r2SCAN with HSE06 band edges gives H in an interstitial position (H_i) in Hf1 Li2 O3 [#15] (in the growth that favours it most) a defect formation energy ΔH_D,q (q = +1, E_F = E_V) of -2.08 eV and a defect formation energy ΔH_D,q (q = -1, E_F = E_V) of 6.92 eV.
r2SCAN+U predicts that Co1 Li1 O8 Se2 [#12] has an energy separation to the next valence band of the same spin of 0.12 eV.
SOGGA11 predicts that Ba1 O18 Si8 Sr1 [#149] has a ⟨ε_∞⟩ of 2.721, a directionally averaged long-wavelength refractive index of 1.649 and a birefringence (n_e − n_o) of -0.024.
r2SCAN+rVV10 gives S1 Se1 Si1 [#65] (at 300 K) an intragrain lattice thermal conductivity along a for a grain size of 100 nm of 0.77 W/(m·K), a lattice thermal conductivity κ_L of an individual 100 nm crystallite along the b axis of 0.55 W/(m·K) and a κ_L ∥ c (within one 100 nm grain) of 16 W/(m·K).
HSE06 gives Ga3 Ti2 Zn1 [#166] (on the lattice of Zr2ZnGa3) a density of states within about 0.2 eV of the Fermi energy of 0.471 states/eV per atom.
r2SCAN+rVV10 gives Ni1 Ta1 Te2 [#14] an occupation n_3d per Ni atom of 8.9, an occupied Ni 3d band center relative to the Fermi level of -2.32 eV, an occupation n_5d per Ta atom of 4.2, an occupied Ta 5d band center relative to the Fermi level of -2.92 eV, an occupation n_5s per Te atom of 1.8 and an occupied Te 5s band center relative to the Fermi level of -11.89 eV.
r2SCAN+rVV10 predicts that a neutral Te-site vacancy (V_Te) in ordered ZnTe0.25Se0.75 [#160] (Te-rich) has an unrelaxed E_form of 4.05 eV and a change in net magnetic moment of 0.0 μB.
r2SCAN predicts that Al8 Cu4 Er1 [#139] has a V/N of 15 Å3/atom.
r2SCAN+rVV10 gives Ca3 I3 P1 [#214] (at 600 K) a median speed of heat-carrying phonons of 1.8 km/s.
r2SCAN+rVV10 gives As4 Ca3 Sr2 [#14] a compression modulus of 49 GPa.
r2SCAN+rVV10 predicts that Ga2 Mg2 S3 Se2 [#164] (at 300 K) has an a-axis phonon thermal conductivity κ_ph of 11 W/(m·K), a b-axis lattice thermal conductivity of 11 W/(m·K) and a lattice thermal conductivity κ_l in the c direction of 1.1 W/(m·K).
r2SCAN gives NbVO5 [P42/m] a V/N of 12 Å3/atom.
HSE06 with spin–orbit coupling predicts that Au1 Cu1 Ga2 S4 [#82] has an intrinsic σ/τ at 900 K of 0.00034 ×10¹⁸ per Ω m s.
r2SCAN+rVV10 predicts that C15H11ClN2O3 [P-1] has an occupation n_2p per C atom of 2.6, a barycentre of the filled part of the C 2p band referenced to the valence band edge E_v of -4.82 eV, an occupation n_1s per H atom of 0.7, a barycentre of the filled part of the H 1s band referenced to the valence band edge E_v of -5.03 eV, an occupation n_2p per O atom of 4.4 and a barycentre of the filled part of the O 2p band referenced to the valence band edge E_v of -3.76 eV.
HSE06 gives the (100) surface of Sr4Hf3O10 [I4/mmm] (ending in Sr4Hf3O10 over Sr4Hf3O10, from the bulk band edges) a valence band maximum below the vacuum level of 5.3 eV.
r2SCAN+rVV10 predicts that Ba1 Bi2 Mn2 [#139] has an E_coh of 3.39 eV per atom, a crystal density of 7.54 g cm⁻³ and a SOC-corrected formation energy of -0.516 eV per atom.
r2SCAN+rVV10 predicts that Pm-3m ScPd3(100) on P-4m2 AlInAs2(100) [zincblende (110)] (remark: this method failed a lab check: work of separation) has a work of separation of 2.44 J m⁻².
r2SCAN predicts that Ba2 In1 Rh3 Sn4 [#115] has a shortest Rh–Sn bond length of 2.68 Å, a shortest In–Sn bond length of 2.85 Å and a shortest Ba–Sn bond length of 3.54 Å.
r2SCAN+U gives Ag1 Cr1 O8 P2 [#2] (at 600 K) an upper cut-off frequency enclosing 50% of the integrated spectral thermal conductivity κ(ω) of 72 cm^-1 and an upper cut-off frequency enclosing 90% of the integrated spectral thermal conductivity κ(ω) of 290 cm^-1.
r2SCAN with spin–orbit coupling predicts that Co1 Cu1 S4 Sn1 [#74] (remark: The undoped crystal's own electrons and holes change the coefficient by 10 μV/K or more up to 10¹⁹ per cm³ at 600 K and up to 10²⁰ at 900 K, and the second set's often at heavier doping and lower temperature too. Those values, of which some even have their sign reversed, hang on the gap, and on giving electrons and holes the same relaxation time. r2SCAN usually makes a gap too narrow) has an undoped thermopower at room temperature with ∇T along c of -248 μV K⁻¹, an undoped thermopower at 600 K with ∇T along c of -153 μV K⁻¹ and an undoped thermopower at 900 K with ∇T along c of -120 μV K⁻¹.
r2SCAN with spin–orbit coupling gives conduction-band electrons in parakeldyshite (Na2ZrSi2O7) a thermopower at 900 K for a doping level of 1e+18 cm⁻³ of -716 μV K⁻¹, a thermopower at 900 K for a doping level of 1e+19 cm⁻³ of -518 μV K⁻¹, a thermopower at 900 K for a doping level of 1e+20 cm⁻³ of -323 μV K⁻¹ and a thermopower at 900 K for a doping level of 1e+21 cm⁻³ of -151 μV K⁻¹.
HSE06 predicts that F vacancy in BaZrF6 [Cmme] (site 16o at 0.19 0.13 0.75) has a (+1/0) donor level above the valence band of 7.92 eV, a (+1/0) donor level below the conduction band of 0.80 eV and a (0/−1) acceptor level above the valence band of 8.45 eV.
r2SCAN+rVV10 predicts that As1 Bi3 La8 Te4 [#166] has a modulus of rigidity of 31.5 GPa, an E of 80.1 GPa, a Poisson's ratio of 0.27, a crystal density of 7.05 g cm⁻³, a hydrostatic bulk modulus of 58.3 GPa and an A_U of 2.2.
r2SCAN predicts that UCoH6 [R-3m] has a calculated electronic band gap of 0.0 eV.
r2SCAN gives LaPdGa [P-62m] an elastic tensor component C11 of 109 GPa, an elastic tensor component C12 of 56.9 GPa, an elastic tensor component C13 of 72.9 GPa, an elastic tensor component C33 of 151 GPa and an elastic tensor component C44 of 38.3 GPa.
HSE06 predicts that Ba1 Fr1 S4 Ta1 [#11] has a calculated electronic band gap of 3.6 eV.
PBEsol predicts that MgSn2HgSe4 [P2/m] has a density of states within about 0.2 eV of the Fermi energy of 0.227 states/eV per atom.
HSE06 predicts that Hf1 O8 Si2 Zr1 [#119] has an optical dielectric constant of 3.62, a refractive index n of 1.90, a Δn of 0.054, a R (below E_g) of 0.097 and an electronic polarisability of 14.5 Å³ per formula unit.
Experimentally, Co1 Pt3 (Pm-3m) has an ordered moment of 1.64 μB (for Co, polarized neutron diffraction). HSE06 gives Co1 Pt3 [#129] (remark: doubtful: it relaxed to a cell whose proportions differ from the given one's by over 8%) a density of states within about 0.2 eV of the Fermi energy of 0.664 states/eV per atom, a spin polarization near the Fermi level of -64.90 % and a largest local spin magnetic moment μ_spin of 2.265 μB.
r2SCAN predicts that Ca3 Pd1 [#63] has an average net Bader charge per Ca atom of 0.97 e and an average net Bader charge per Pd atom of -2.90 e.
r2SCAN+U+rVV10 gives Cl8 Fe2 Ni1 Tl1 [#8] a Ni local moment of -1.64 μB.
r2SCAN+rVV10 predicts that C14H17NO2 [#4] has a V_zz(N) of -8.60 ×10²¹ V/m², an asymmetry parameter of the electric field gradient at N of 0.13, a magnitude of the N quadrupole coupling constant of 4.25 MHz and a highest-frequency N NQR line of 3.32 MHz.